DFT results

We ran optB88-vdW on KNa3F4 (space group Pm-3m) and found that its energy of mixing ΔE_mix (reference states: NaF and KF, both in space group Fm-3m) is 73.27 meV per atom. We ran r2SCAN+rVV10 on Cd3AsCl3 (space group P-3m1) and found that its atomic volume is 26.5 Å³/atom. Measurements on Cd3AsCl3 (Pnma) find a volume of 26.93 Å³/atom (diffraction).